Values from experiment

Ti3Au (A15, Pm-3n, 8 atoms per cell) by measurement -> unit cell volume 131.8 Å³
Mn7SiO12 (I41/acd, 160 atoms per cell, diffraction) by measurement -> unit cell volume 1661 Å³
NaH6C2PO3Se (P21/c, Z = 4, 233 K, diffraction) by measurement -> unit cell volume 681.6 Å³
CuFeSb (P4/nmm, 6 atoms per cell, polycrystal, 300 K, structure refinement) by measurement -> unit cell volume 95.82 Å³
KBr (Fm-3m, Z = 4, diffraction) by measurement -> unit cell volume 285.5 Å³
CH7O3N5 (P-1, 32 atoms per cell, 296 K, diffraction) by measurement -> unit cell volume 290.7 Å³
W2FeB2 (ordered U3Si2 type, high-temperature form, P4/mbm, 10 atoms per cell, X-ray powder diffraction) by measurement -> unit cell volume 102.4 Å³
GdCo2Si2 (tetragonal ThCr2Si2 type, I4/mmm, 10 atoms per cell, powder X-ray diffraction) by measurement -> unit cell volume 149.9 Å³